compound	space group	case	theory	remark	volume [Å³ per atom]	lab value
hexagonal NiS	-	-	RPBE	-	14.0	volume 13.71 Å³/atom (300 K, diffraction)
SrAu4In	F-43m	-	r2SCAN-L	-	22.0	-
Cd$_2$Si$_2$AsP$_3$	C2, #5	-	HSE06	-	21.9	-
Cd4Zn2S3Te3	Cm	-0.5% biaxial strain in the (001) plane	Stillinger-Weber (force field)	-	26.9	-
ScZr$_{14}$Ta	Amm2, #38	-	r2SCAN	-	23.1	-
Ca2CuAuAs2	P-6m2	-	r2SCAN	-	21.2	-
ordered Sn$_{0.8}$Ge$_{0.2}$S	I4, #79	-	r2SCAN	-	24.2	-
Ti$_3$Pd$_5$	P4/mmm, #123	-	HSE03	-	15.3	-
Ta$_4$WCr	P4/mmm, #123	-	r2SCAN	-	16.5	-
Hf$_{0.257}$Zr$_{0.743}$S$_2$	P$\bar{3}$m1, #164	random solid solution	r2SCAN+rVV10	-	22.7	-
Sc$_8$AsP$_3$Te$_4$	R$\bar{3}$m, #166	-	HSE06	-	21.9	-
RbNbS$_3$	Amm2, #38	-	MACE-MPA-0+D3(BJ) (machine-learned potential)	doubtful: it relaxed to a cell whose proportions differ from the given one's by over 8%	25.2	-
AgBi$_2$SbO$_6$	R3, #146	-	r2SCAN	-	14.7	-
KCuTiSe$_2$S	P2$_1$/m, #11	-	r2SCAN	-	22.2	-
Ni7Ir3	C2/m	-	r2SCAN	-	11.8	-
Pb$_2$ScOsO$_6$	C2/m, #12	-	HSE06	-	12.9	-
ZrAuZn$_2$	P4/mmm, #123	-	PBEsol	-	16.9	-
Cs$_2$SrCrCl$_6$	I4/mmm, #139	-	r2SCAN+U+rVV10	-	30.2	-
MgNiSc$_2$	P4/mmm, #123	-	r2SCAN	-	18.8	-
Sr$_2$Ce$_2$O$_5$	Cmcm, #63	-	r2SCAN	-	17.0	-
V3O5	P2/c	-	HSE06	-	10.2	volume 10.24 Å³/atom (diffraction)
α-MoB$_2$	P6/mmm, #191	biaxially strained by +3% in the (11$\bar{2}$0) plane	r2SCAN	-	9.1	unstrained MoB2 (P6/mmm): volume 8.36 Å³/atom (diffraction)
Y$_2$O$_{2.812}$Se$_{0.188}$	Ia$\bar{3}$, #206	random solid solution	r2SCAN	-	15.6	-
anti-B-sesquioxide-type Mg3N2	C2/m	-	r2SCAN	-	11.5	-
Cu$_{0.625}$Ag$_{0.375}$AlSe$_2$	I$\bar{4}$2d, #122	random solid solution	r2SCAN	-	22.7	-
Ag2Se	Cmcm	-	r2SCAN	-	22.9	Ag2Se (P212121): volume 19.80 Å³/atom (diffraction)
SrLaAgSn	F-43m	-	r2SCAN	-	30.3	-
ordered Hf$_{0.25}$Zr$_{0.75}$C	Pm$\bar{3}$m, #221	-	r2SCAN	-	12.9	-
Li4Ca3Si2N6	C2/m	-	r2SCAN	-	11.1	-
Sc3ZrSn2C2	P3m1	-	r2SCAN	-	18.2	-
BaDyAuSe$_3$	Cmcm, #63	-	r2SCAN+rVV10	-	26.3	-
TaFe4Zn	F-43m	-	r2SCAN	-	12.7	-